r2SCAN gives rhombohedral lithium indate (LiInO<sub>2</sub>) [R-3m, #166] a ρ of 5.86 g cm⁻³, a formation energy with respect to competing phases of 18 meV per atom and a cohesive energy (E<sub>coh</sub>) of 4.35 eV per atom.
r2SCAN gives rhombohedral B6 Ca1 Hf1 O18 Sr6 [R-3, #148] a percent a-axis strain at 1% volumetric strain of 0.39 and a percent change in lattice parameter c per 1% change in volume of 0.21.
r2SCAN predicts that orthorhombic Al1 Ti2 Zr1 [Cmcm, #63] has an E<sub>form</sub> of -0.28 eV per atom.
r2SCAN gives Y2Pt3CuSn4 [P-4m2] a Fermi-level DOS projected onto Y 4d orbitals (per eV per Y atom) of 0.63, a Fermi-level DOS projected onto Pt 5d orbitals (per eV per Pt atom) of 0.21, a Fermi-level DOS projected onto Cu 3d orbitals (per eV per Cu atom) of 0.11, a Fermi-level DOS projected onto Sn 5s orbitals (per eV per Sn atom) of 0.042 and a Fermi-level DOS projected onto Sn 5p orbitals (per eV per Sn atom) of 0.32.
r2SCAN+rVV10 predicts that triclinic Cl8 Hg2 Pu1 [P-1, #2] has a modulus of the Pu atomic spin moment with SO coupling of 3.67 Bohr magnetons and a total spin moment (SOC included) of 3.86 μB per formula unit.
r2SCAN+rVV10 predicts that rhombohedral Ce3 Li1 Rb4 S8 [R-3m, #166] has a shortest Ce–S distance of 2.76 angstrom, a shortest Li–S distance of 2.85 angstrom and a shortest Rb–S distance of 3.28 angstrom.
r2SCAN predicts that the (010) surface plane of triclinic divanadium trisulfide (V<sub>2</sub>S<sub>3</sub>) [P-1, #2] (VS<sub>2</sub>-terminated, with V<sub>2</sub>S<sub>2</sub> beneath) has a surface relaxation Δz of the outer V atoms (relative to the slab center, outward positive) of -0.48 angstrom and a surface relaxation Δz of the outer S atoms (relative to the slab center, outward positive) of 0.13 angstrom.
PBEsol predicts that zinc monoxide (ZnO) (+2.4% biaxial strain in the (10-10) plane) (remark: without LO-TO splitting) has a top zone-centre optical mode of 516 cm^-1. In the lab, ZnO (P63mc) shows a highest zone-centre phonon of 552 cm⁻¹ (the silent B1 mode, at 10 K, by inelastic neutron scattering, on a single crystal).